Calculated properties

PdSe2Cl6 (space group C2/c) by r²SCAN with spin–orbit coupling → valence spin splitting 0.00 meV, valence spin splitting coefficient α 0.00 eV Å, conduction spin splitting 0.00 meV, conduction spin splitting coefficient α 0.00 eV Å
iridium trifluoride (IrF3) (space group R-3c), (10-10)-oriented surface, 4.3 Å thick layer by r²SCAN+rVV10 → calculated band gap 0.0 eV
ordered Si0.375Ge0.625 (space group P-43m) by PET-OMat-S (machine-learned potential) → mean lattice thermal conductivity at 300 K 58.85 W/(m K), mean lattice thermal conductivity at 300 K with a single isotope of each element 68.43 W/(m K)
Nb6AuIn (space group Pm-3) by r2SCAN → mean Bader basin volume (Nb) 17.0 Å³, mean Bader basin volume (Au) 22.7 Å³, mean Bader basin volume (In) 20.5 Å³
BeRbBr3 (space group C2/m) by r²SCAN+rVV10 → electrons per atom (filled shells, Rb 4p) 6.0, band centre from the valence band top (filled shells, Rb 4p) -9.10 eV, electrons per atom (filled shells, Br 4p) 5.4, band centre from the valence band top (filled shells, Br 4p) -1.30 eV
C4N5S3 (space group P-1), +1% [010] uniaxial strain by rVV10 → volume 14 Å³ per atom [lab value: unstrained C4N5S3 (P-1): volume = 13.91 Å³/atom (293 K, diffraction)]
BiAg2BaAs (space group P4/nmm) by r²SCAN+rVV10 → wavelength (dip in reflectance) 690 nm, reflectance (dip in reflectance) 32 %
Au3K3Sb2 (space group R-3m), Tb at the Au position by HSE06 (remark: 4f levels left out) → transition level above valence band (+2/+1) 0.50 eV, transition level below conduction band (+2/+1) 0.90 eV, transition level above valence band (+1/0) 1.18 eV, transition level below conduction band (+1/0) 0.21 eV
AgInSeS (space group Cc), self-trapped hole by r²SCAN+rVV10 (remark: no self-trapped carrier was found) → trapping energy 0.00 eV
C12H11BrO4 (space group P-1) by r²SCAN+rVV10 → electrons per atom (filled shells, C 2p) 2.6, band centre from the valence band top (filled shells, C 2p) -5.68 eV, electrons per atom (filled shells, H 1s) 0.6, band centre from the valence band top (filled shells, H 1s) -6.03 eV, electrons per atom (filled shells, O 2p) 4.3, band centre from the valence band top (filled shells, O 2p) -4.94 eV
Ti2IrGa (space group Cmmm) by r2SCAN (remark: metallic, and in good metals electrons carry most of the heat) → bulk over shear modulus 2.21, longitudinal sound speed 5.42 km/s, transverse sound speed 2.88 km/s, mean sound speed 3.22 km/s, Debye temperature 387 K, minimum lattice thermal conductivity 1.0 W/(m K)
C8H12Br2O4 (space group P21/c), Br vacancy, in equilibrium with the phases into which the crystal would decompose by r²SCAN+rVV10 with HSE06 band edges → formation energy with Fermi level at valence band top (charge +1) -0.70 eV, formation energy with Fermi level at valence band top (charge 0) 1.11 eV, formation energy with Fermi level at valence band top (charge -1) 5.50 eV
amorphous Sb16S84 by r²SCAN+rVV10 (remark: a learned potential made the glass) → density 2.833 g/cm³, Young's modulus 13.1 GPa, mean bond length 2.261 Å
ThRaSb2 (space group R-3m) by r²SCAN with spin–orbit coupling → valence split off energy 0.61 eV, valence spin splitting 0.00 meV, valence spin splitting coefficient α 0.00 eV Å, conduction spin splitting 0.00 meV, conduction spin splitting coefficient α 0.00 eV Å
SnZrTiWS8 (space group P-1) by SevenNet-l3i5 (machine-learned potential) → lowest optical phonon at the zone centre (negative if imaginary) -57.29 cm⁻¹
GaPd2CaGe (space group P4/nmm) by r2SCAN → elastic constant (C11) 122 GPa, elastic constant (C12) 68.3 GPa, elastic constant (C13) 96.6 GPa, elastic constant (C33) 133 GPa, elastic constant (C44) 32.9 GPa, elastic constant (C66) 21.2 GPa